DFT results

Pb2AlTaO6 (P4/mmm) | DFT-HSE06 | calculated minimum direct band gap: 2.500 eV | median optical transition energy: 7.344 eV
Sb2SSe2, sheet, two layers, parallel, Se over S | HSE03 | calculated minimum direct band gap: 0.622 eV
rhombohedral Ca3SiO5 (R3m), +0.5% uniaxial strain along [0001] | DFT-r2SCAN | calculated minimum direct band gap: 3.839 eV
Sb2AsS2 (C2/m), +0.75% biaxial strain in the (001) plane | HSEsol | calculated minimum direct band gap: 0.758 eV
zincblende BeO, -1.5% biaxial strain in the (001) plane | DD-r2SCANH | calculated minimum direct band gap: 11.62 eV [observed: unstrained BeO (wurtzite, P63mc): band gap 10.6 eV]
Ba4N2FBr (R-3m) | DFT-r2SCAN | calculated minimum direct band gap: 1.249 eV
Pb2Cd2SSe3 (P3m1) | DFT (LDA) | calculated minimum direct band gap: 1.267 eV
Cs4K2SbP (P-6m2) | DFT-HSE06 | calculated minimum direct band gap: 0.852 eV
C3H6N8O6 (P-1), at 1 GPa | rVV10 | calculated minimum direct band gap: 1.579 eV
LiNaSO4 (I-4) | DD-RSH-CAM | calculated minimum direct band gap: 11.37 eV
Y2Se3 (R-3c), on the lattice of Sc2Se3 | MVS | calculated minimum direct band gap: 2.645 eV
4H-ZnS, -1% uniaxial strain along [11-20] | MVS | calculated minimum direct band gap: 3.375 eV [observed: unstrained ZnS (4H, P63mc): band gap 3.85 eV]